Simulation summary

According to r2SCAN+rVV10, CsAg2TiCl8 (P-1) has a volume of 27.0 A^3/atom. According to r²SCAN, monoclinic Ag2Zn (C2/m) has a volume of 16.1 A^3/atom. According to r²SCAN, tetragonal Ca7B2 (P4/mmm) has a volume of 34.4 A^3/atom. At the HSE06 level, tetragonal ordered Mg0.25Cd0.25Zn0.5Se (I-4) shows a volume of 25.3 A^3/atom. According to r²SCAN, tetragonal Cu2PdAsSe4 (I-4) has a volume of 22.1 A^3/atom. At the r²SCAN level, tetragonal ScMgCu4Al2 (P4/mmm) shows a volume of 14.3 A^3/atom. According to r2SCAN+rVV10, CeAg2Se3 (P21/m) has a volume of 23.9 A^3/atom. According to PBEsol, KBr2 (C2/m) (+4.5% biaxial strain in the (100) plane) has a volume of 41.2 A^3/atom. According to optB86b-vdW, Rb2GeBr2F4 (I4/mmm) has a volume of 21.8 A^3/atom. At the r²SCAN level, cubic ordered K0.25Na0.75CdF3 (Im-3) shows a volume of 14.8 A^3/atom. According to MACE-MPA-0 (machine-learned potential), Cu2CdGeS2Te2 (Ama2) (+1.6% biaxial strain in the (100) plane) has a volume of 25.1 A^3/atom. According to MEAM (force field), hexagonal Ti3Co13 (P-6m2) has a volume of 11.5 A^3/atom. According to r²SCAN, CdHfTeO6 (P-31c) has a volume of 13.0 A^3/atom. At the r²SCAN level, rock-salt cadmium oxide shows a volume of 13.2 A^3/atom. Measurements on CdO (Fm-3m) find a volume of 12.94 Å³/atom (diffraction). According to vdW-DF3-opt1, tetragonal Sc2FeCuCo4C2 (I4/mmm) (at 4 GPa) has a volume of 10.7 A^3/atom. According to r2SCAN+U, NaFe2F6 (P42nm) has a volume of 12.4 A^3/atom.